compound  space group  case  functional  result  experimental value
VCr2Ir5  Immm  -  DFT (r2SCAN)  bulk modulus K 289 GPa  -
La2Am  R-3m  -  DFT (r2SCAN)  R at λ = 450 nm 63 %; R at λ = 550 nm 64 %; R at λ = 633 nm 64 %; R at λ = 650 nm 64 %  -
KBaGdWO6  F-43m  -  DFT (r2SCAN)  E above hull 1 meV/atom; cohesive energy of the solid 6.14 eV atom⁻¹; ρ_calc 6.87 g cm⁻³; E_form (SOC) -2.941 eV atom⁻¹  -
cubic SiGe (110) on top of cubic silver chloride (110)  -  -  r2SCAN+rVV10 with HSE06 band edges  VBM of SiGe relative to AgCl 2.07 eV; CBM of SiGe relative to AgCl 0.717 eV  -
CsK5F6  C2/m  -  DFT (r2SCAN)  m_e* along b 0.53 m0; effective electron mass m*_e (⊥ to that direction) 0.52 m0  -
K2MnF5·H2O  P21/m  -  r2SCAN+U  average volume per atom 13.3 Å^3/atom  volume = 13.51 Å³/atom (diffraction)
NbCl4 (niobium(IV) chloride)  C2/m  (0 0 1) facet, 2 Cl termination above Cl, from the bulk band edges  hybrid DFT (HSE06)  surface EA 5.29 eV  -
MnGaSi  I4/mmm  -1% biaxial strain parallel to (001)  hybrid DFT (HSE06)  mean density of states in a window of roughly ±0.2 eV centred on E_F 0.216 states/eV per atom; E_strained − E_unstrained 3.008 meV/atom; mean in-plane stress σ_∥ (positive = tensile) -3.667 GPa  -
LaGeAl  P63/mmc  -  optPBE-vdW  formation energy from the elements -0.71 eV atom⁻¹  -
La3SbO7  Cmcm  -  DFT (r2SCAN)  distance between the nearest antimony and oxygen atoms 1.99 Å; distance between the nearest lanthanum and oxygen atoms 2.34 Å  -
Ca3Pt3Zn  Cmcm  -  DFT (r2SCAN)  CIELAB lightness 73; a* (CIELAB colour) 3; CIELAB b* (+ yellow, − blue) 7; colour coordinate C* (CIELAB) 8  -
WAl3  I4/mmm  -  mBEEF  average volume per atom 14.7 Å^3/atom  -